Calculated properties

formula & space group & case & theory & result & experiment \\
\hline
Ag$_2$PO$_4$ & P$\bar{1}$, #2 & - & r2SCAN & B/G 3.03; longitudinal elastic wave velocity (v$_l$) 4.08 km/s; speed of sound (transverse waves) 1.96 km/s; average sound velocity 2.20 km/s; Θ$_D$ 275 K; lower limit of lattice thermal conductivity 0.78 W/m·K & - \\
AgBrCl & - & neutral V$_{Ag}$ center in a sheet, 36-atom supercell, referenced to the pure elements & r2SCAN & energy of formation 1.70 eV & - \\
ThIr$_2$Si$_2$ & P4/nmm, #129 & (102) surface plane & r2SCAN & surface energy per unit area 1.94 J m-2 & - \\
Sc2ZrFe2Ru4Sb3 & I4/mmm & double counting: fixed, bands: r2scan, kelvin: 600 & r2SCAN+DMFT at 600 K with a fixed double counting & percentage of magnetic-ion-derived states at the poorer edge of the DMFT gap E$_g$, reported as 0 if E$_g$ is zero or set by a wide band 0.00 % & - \\
SrB$_2$PbO$_6$ & R$\bar{3}$, #148 & (0001) plane strained biaxially by +3% & HSE06 & V/N 12.9 Å^3/atom & - \\
InCrVF$_6$ & P312, #149 & - & r2SCAN+U & occupation n_3d per V atom 3.4; band center ε_3d − E$_{VBM}$ of occupied V states -0.72 eV; occupation n_2p per F atom 5.6; band center ε_2p − E$_{VBM}$ of occupied F states -6.33 eV & - \\
Pb3CdTe4 & Pmmm & +2% biaxial strain in the (001) plane, other dimensions held & GFN1-xTB (tight binding) & lowest ω$_{opt}$(Γ) (< 0 if imaginary) -40.60 cm-1 & - \\
CH$_7$N$_7$O$_4$ & Pc, #7 & (001) plane strained biaxially by +1.5% & rVV10 & V/N 9.2 Å^3/atom & unstrained CH7N7O4 (Pc): volume 9.59 Å³/atom (293 K, diffraction) \\
Ti$_2$CoNi$_2$Ga & P$\bar{3}$m1, #164 & - & r2SCAN & shear modulus G 75 GPa; Young's modulus of elasticity 195 GPa & - \\
CsV$_2$Cl$_6$ & C2/m, #12 & - & r2SCAN+U+rVV10 & enthalpy of formation -1.73 eV/atom & - \\
ZrTa3C4 & I4/mmm & C migration by the vacancy mechanism, path: the easiest & r2SCAN on a learned potential's paths & migration barrier 3.09 eV & - \\
ZnBeTe$_2$ & Pmn2$_1$, #31 & (100) surface plane, terminated by ZnBeTe$_2$ over ZnBeTe$_2$ & r2SCAN+rVV10 & empty surface state depth below E$_C$ 0.13 eV; azimuthally averaged tensile surface stress 0.4 N/m & - \\